Gd3CCl4 (P3m1) | r2SCAN+rVV10 (remark: the magnetic order is undecided) | total magnetic moment per atom 2.8 μ_B/atom
GaIn3As4 (R3m) | PBE | length of lattice vector a 4.302 angstrom | c 42.16 angstrom
antiperovskite La3InN (Pm-3m) | PBEsol | minimum eigenvalue of the electron-phonon resistivity tensor ρ_e-ph at 300 K 33.31 micro-ohm cm | resistivity anisotropy ρ_max/ρ_min 1.00 | resistivity due to phonon scattering at 77 K, calculated with Ziman's formula 6.02 micro-ohm cm | phonon-limited TCR at 300 K 0.36 % per K | Drude transport lifetime τ_tr at T = 300 K 11.5 fs | unscreened plasma energy ħω_p calculated with the PBEsol functional 3.57 eV
double perovskite Ba2DySbO6 | PBE | density ρ 7.06 g/cm^3 | E_hull (compound itself excluded from the hull) -97 meV atom⁻¹ [experiment: density = 7.259 g/cm³ (cubic)]
2H-MoSe2 (P63/mmc) | HSE06 | calculated minimum direct band gap 1.81 eV [experiment: smallest direct gap = 1.42 eV (bulk)]
BaSrB4C4 (P4/m) | HSE06 | calculated band gap E_g 0.2 eV
WMoO6 (Pc) | derived from perturbation theory for the dielectric response (r2SCAN) | maximum principal refractive index n_max 2.54 | largest principal Born effective charge of Mo 9.32 e
HfZrVSe6, atomically thin sheet | PBE | formation energy from the elements -1.1 eV/atom
Si4Ge3Sn (R3m) | GLLB-SC | calculated maximum gap around the Fermi energy 0.477 eV | calculated HOMO-LUMO gap 0.477 eV
TiVF6 (P-1) | r2SCAN+U | total magnetic moment per atom 0.4 μ_B/atom
CP2O3NF3 (P1) | r2SCAN+D4 | total magnetic moment per atom 0.0 μ_B/atom
B2 RbBr, on the lattice of CsBr | PBE | calculated band gap E_g 3.5 eV [experiment: unstrained RbBr (Fm-3m): band gap = 7.2 eV]
NdZnAsO (R-3m) | PBEsol | Wulff-averaged surface energy 0.56 J/m2 | dominant facet family's share of the equilibrium crystal shape (ECS) area 75 % | Wulff shape flatness 1.14 | degree of elongation of the equilibrium particle shape 1 | Wadell sphericity of the Wulff polyhedron 0.84 | formation energy of a 5 nm nanoparticle -1.696 eV/atom
Sc2WAlC2 (P6_3/mmc) | r2SCAN, from the optical spectrum | conduction-electron plasma energy 4.06 eV
Cs2CdF4 (I4/mmm) | DD-r2SCANH with spin-orbit coupling | minimum direct energy gap less the fundamental gap with the dielectric-dependent hybrid DD-r²SCANH 0.87 eV
Cd3ZnSe4 (Cm), +1% biaxial strain in the (010) plane | PBEsol | orientationally averaged effective hole mass (harmonic average) 0.161 m_e | E_strained − E_unstrained 1.142 meV atom⁻¹ | average in-plane stress (tensile positive) 0.804 GPa
PbGe2C3 (P3m1) | PBE | lowest optical phonon frequency at Γ (imaginary shown as negative) 83.18 cm^-1
NbN/(AlN)_8/GaN stack at +0% strain with In in atomic layer 4 of the channel | PBE (remark: planes in order from the GaN) | n_s 23.4 10¹²/cm² | average barrier height 1.60 eV | smallest buckling of any nitride plane 0.58 angstrom | depth of the 2DEG 7.87 angstrom | sub-band splitting 0.999 eV
Ti2HfVGe4Si4 (C222) | PBEsol | cell volume per atom 15 A^3/atom
Rb2PtSe2 (Immm), on the lattice of Rb2PtS2 | HSE06@PBE | calculated band gap E_g 2.0 eV
TiNbSe4 (R3m) | r2SCAN+rVV10 | calculated band gap E_g 0.0 eV
Ni4Ge3P9 (R3) | r2SCAN, from the Fermi surface | ⟨ħω_p⟩ 1.95 eV
Ti2O3 (P-4m2), wavelength: 633, thickness: 10 | PBEsol | CIE 1976 colour parameter b* 29 | chroma √(a*² + b*²) 30 | planar-surface α_s 53 % | visible light transmittance of a film 10 nm thick 49 % | spectral width of the hyperbolic region 0.28 eV | polarization contrast in reflectance at 633 nm 11 points
SrPd2P2 (I4/mmm) | PET-OMAD-S (machine-learned potential) | VRH shear modulus G 53.45 GPa | polycrystalline Young's modulus (Hill) 138.5 GPa | elastic stiffness c11 174.2 GPa | elastic stiffness c12 67.88 GPa | elastic stiffness c13 86.55 GPa | elastic stiffness c33 191.0 GPa